Calculated properties

1. P8O15 (space group R3): r2SCAN+D4 cell volume per atom 14.3 Å³ per atom
2. GaN₂Y (space group #156): DFT (LDA) cell volume per atom 14.2 Å³ per atom
3. rock salt strontium selenide (space group #225), pressure: 4 GPa: DFT-PBE cell volume per atom 28.8 Å³ per atom; vs experimental value: SrSe (Fm-3m) at ambient pressure: volume = 30.23 Å³/atom (diffraction)
4. sodium hydride (NaH) (space group #225): DFT-PBE cell volume per atom 14.1 Å³ per atom; vs experimental value: volume = 14.53 Å³/atom (diffraction)
5. IrRe (space group #51): DFT-r2SCAN cell volume per atom 14.3 Å³ per atom
6. O₄VYb₂ (space group #138): r2SCAN+U cell volume per atom 12.2 Å³ per atom
7. H₂La₂Mg (space group #139): r2SCAN+D3 cell volume per atom 21.8 Å³ per atom
8. wurtzite aluminum phosphide (space group #186): GFN1-xTB (tight binding) cell volume per atom 21.5 Å³ per atom